[measured] TbCuAs2 (ZrCuSi2 type, P4/nmm, 8 atoms per cell, 11 K, high-resolution neutron powder diffraction): volume of the conventional unit cell = 149 Å³
[measured] YbSiAg (P-62m, 9 atoms per cell, diffraction): volume of the conventional unit cell = 171 Å³